Calculated properties

According to DFT (r2SCAN), CeCoH5 (Cmcm) has an energy above the convex hull of 8 meV atom⁻¹, a cohesive energy of 3.38 eV per atom and a mass density of 5.55 g/cc. According to r2SCAN+rVV10, ReF6 (Pnma) has a magnetic ordering (Curie) temperature of 6.1 K, a TMF of 8.2 K, a Weiss temperature θW of 8.2 K, an energy span of the magnon dispersion of 6.7 meV, a quadratic spin-wave dispersion coefficient of 16 meV Å² and a magnetic exchange stiffness (Aex) of 0.07 pJ/m. According to vdW-DF3-opt1, Ru3CuAl2 (P4/mmm) has a computed band gap of 0.00 eV. According to HSE06@PBE, a sheet of SnS2 has an ionization potential (IP) of 7.37 eV. At the DFT (r2SCAN) level, Ba3Mn2RuO9 (R3m) shows a maximum atomic magnetic moment μ_max of 2.40 μB and a saturation magnetisation μ_0M_s of 0.00 T. According to r2SCAN+D3(BJ), 3R-TaS2 (R3m) has a mean atomic volume of 19.4 A^3/atom. In the lab, TaS2 (Fmm2) shows a volume of 35.06 Å³/atom (diffraction). At the WC level, ZrNbN2 (P4/mmm) shows a computed band gap of 0.00 eV. At the DFT (r2SCAN) level, Ba4In2N (I41/amd) shows a DOS(EF) of 0.55 per eV per atom. At the r2SCAN+rVV10 level, Ba3VS5 (Pnma) shows a conduction-band effective mass of 16.00 m_0. At the DFT (r2SCAN) level, Fe3Se4 (2 0 -1) (C2/m) (Se termination above Se and Fe) shows a work function φ of 5.10 eV. At the DFT (r2SCAN) level, ScHfZn6 (Amm2) shows a Bader partial charge averaged over Sc sites of 1.48 e, a Bader partial charge averaged over Hf sites of 1.35 e and a Bader partial charge averaged over Zn sites of -0.47 e. According to DFT (r2SCAN), NiPtSi2 (P21/m) has a bulk elastic modulus of 188 GPa. At the DFT (r2SCAN) level, SrRhSn (C2/m) shows an elastic tensor component C44 of 21.3 GPa, an elastic tensor component C55 of 23.8 GPa, an elastic tensor component C66 of 37.4 GPa, an elastic tensor component C15 of 5.7 GPa, an elastic tensor component C25 of 13.1 GPa and an elastic tensor component C35 of -7.0 GPa. At the DFT (r2SCAN) level, Ca2PtCu4Ge3 (P-4m2) shows a hyperbolic bandwidth of 0.00 eV and an average imaginary part of the interband relative permittivity (800–2500 nm) of 40. At the DFT (r2SCAN) level, NbW5 (Cmmm) shows an Im ε_inter at ħω = 0.5 eV of 25, an Im ε_inter at ħω = 0.75 eV of 24, an Im ε_inter at ħω = 1 eV of 32, an Im ε_inter at ħω = 1.25 eV of 33, an Im ε_inter at ħω = 1.5 eV of 30 and an Im ε_inter at ħω = 2 eV of 24. At the r2SCAN+rVV10 level, AsI3 (R-3) shows a mean atomic volume of 37.7 A^3/atom. Experimentally, it has a volume of 40.19 Å³/atom (diffraction).